Ag4Sn2Te5 (space group R-3m) by r2SCAN+rVV10 => G 8.6 GPa, Young modulus 24.4 GPa, lateral contraction ratio ν 0.42, density ρ 6.78 g/cm^3, bulk modulus B 49.0 GPa, elastic anisotropy index Aᵁ 1.1
2H-zinc selenide by r2SCAN => G 30 GPa, Young modulus 77 GPa [lab value: ZnSe (F-43m): shear modulus 28.9 GPa (polycrystal, ultrasonic pulse-echo overlap), Young's modulus 67.2 GPa (polycrystal, 298 K, chemical vapour deposited)]
SmCOB (Ca4SmO(BO3)3) (space group Cm) by r2SCAN => G 41.7 GPa, Young modulus 111 GPa, lateral contraction ratio ν 0.33, density ρ 3.69 g/cm^3, bulk modulus B 107 GPa, elastic anisotropy index Aᵁ 0.28
AgAu3Sr3 (space group C2/m) by r2SCAN => G 18.2 GPa, Young modulus 48.3 GPa, lateral contraction ratio ν 0.33, density ρ 8.21 g/cm^3, bulk modulus B 46.1 GPa, elastic anisotropy index Aᵁ 0.35
Ag2In3Mg3Ru (space group P-62m) by r2SCAN => G 31.2 GPa, Young modulus 82.5 GPa, lateral contraction ratio ν 0.32, density ρ 6.96 g/cm^3, bulk modulus B 75.9 GPa, elastic anisotropy index Aᵁ 0.12
MnO6PdY2 (space group P2_1/c) by r2SCAN+U => G 73.9 GPa, Young modulus 196 GPa, lateral contraction ratio ν 0.33, density ρ 6.26 g/cm^3, bulk modulus B 185 GPa, elastic anisotropy index Aᵁ 0.37
FeO7RuSr3 (space group I4mm) by r2SCAN+U => G 69.6 GPa, Young modulus 176 GPa, lateral contraction ratio ν 0.27, density ρ 5.59 g/cm^3, bulk modulus B 121 GPa, elastic anisotropy index Aᵁ 0.26
AlC2CsN4 (space group Fdd2) by r2SCAN => G 3 GPa, Young modulus 10 GPa